DFT results

RbGd2AgS4 (space group Cmcm) | r²SCAN+rVV10 | cell volume per atom 25 Å^3/atom
CuV2O6 (space group Amm2) | PBEsol+SOC | highest spin magnetic moment among all atomic sites 0.588 μ_B | largest single-atom μ_orb (magnitude) 0.117 μ_B; vs expt.: CuV2O6 (triclinic, P-1): ordered moment 0.72 μB (for Cu, 0 K, powder neutron diffraction with NMR extrapolation)
La₃Pt₃Bi₄ (space group I4̄3d) | r²SCAN+rVV10 | Vzz at the La nucleus 6.41 ×10²¹ V/m² | (Vxx − Vyy)/Vzz at the La site 0.00 | La quadrupolar coupling magnitude 31.9 MHz | highest-frequency La NQR line 6.84 MHz | Vzz at the Bi nucleus -45.0 ×10²¹ V/m² | (Vxx − Vyy)/Vzz at the Bi site 0.00
Y₂VO₅ (space group C2/c) | r²SCAN+U | energy above hull (E_hull) 68 meV atom⁻¹ | ρ_calc 4.57 g cm⁻³
HfRh₂Al₅ (space group I4/mmm) | r2SCAN | enthalpy of formation -0.8 eV per atom
CdZnSe (Cd fraction 0.364) (space group P6₃mc), substitutionally disordered alloy | r²SCAN+rVV10 | enthalpy of formation -0.8 eV per atom
CsMnCrF₆ (space group Imma) | r²SCAN+U | enthalpy of formation -3.1 eV per atom
La₃Cu₄In₇ (space group C2/m) | r2SCAN | cell volume per atom 23 Å^3/atom
Ti₄FeCu (space group P4/mmm) | r2SCAN | real part of the relative permittivity at 633 nm 4.4 | imaginary permittivity ε″ at 633 nm 32
Y₂OCl₃ (space group C2/m) | r²SCAN+rVV10 shifted to the HSE06 gap | static index of refraction (electronic only) 2.28 | electronic part of the relative permittivity (εel) 5.20 | long-wavelength birefringence 0.162 | double refraction for 589 nm light 1.040 | direct-transition absorption onset at α = 1 × 10⁴ cm⁻¹ 1.72 eV
wurtzite BeSe (space group P63mc), holes | HSE06 with spin–orbit coupling | S (300 K, doping 1e+18 cm⁻³) 422 μV K⁻¹ | S (300 K, doping 1e+19 cm⁻³) 235 μV K⁻¹ | S (300 K, doping 1e+20 cm⁻³) 107 μV K⁻¹ | S (300 K, doping 1e+21 cm⁻³) 32 μV K⁻¹
HgZnTe2 (space group Pmc21) | r²SCAN+rVV10 and r²SCAN | directionally averaged high-frequency permittivity 9.82
Y2Te4O11 (space group C2/c), holes | r²SCAN with spin–orbit coupling | maximum power factor per unit relaxation time (PF/τ) at 300 K 6.8 ×10¹⁰ W/(m K² s) | maximum power factor per unit relaxation time (PF/τ) at 600 K 9.2 ×10¹⁰ W/(m K² s) | maximum power factor per unit relaxation time (PF/τ) at 900 K 11 ×10¹⁰ W/(m K² s)
TiCuZnAl (space group F4̄3m), on the lattice of TiPdZnAl | PBEsol | electron-phonon coupling strength λ 0.306 | conduction-electron mean free path at 300 K 6.231 nm
Li₃DySb₂ (space group P3̄m1), conduction electrons | HSE06 | maximum S²σ/τ at 600 K for abs(S) ≥ 100 μV/K 32 ×10¹⁰ W/(m K² s)
K2SrOsO5 (space group Immm) | r²SCAN shifted to the HSE06 gap | index of refraction for a-polarized light (589 nm) 3.81 | refractive index along the b axis at 589 nm 2.50 | refractive index nc at 589 nm 2.20